Computed values

Formula, Space group, Functional, Calculated minimum vertical gap between the valence and conduction bands [eV], ρ [g/cc], Formation energy ΔEcp relative to the most competing phases [meV per atom], experimental value
Cu2Ge3O8, C2/m, HSE, 3.74, 5.87, 68, -
higher manganese silicide Mn4Si7, -, HSE, 0.88, 5.08, 170, "density 5.186 g/cm³ (tetragonal Mn4Si7 type); Mn4Si7 (P-4c2): smallest direct gap 0.9 eV (film, optical absorption)"